Compound	Space group	Functional	Volume [Å³ per atom]	experiment
Rb₂Zn(SO₄)₂·6H₂O	P2₁/c	r2SCAN meta-GGA	10.9	volume = 11.05 Å³/atom (293 K, diffraction)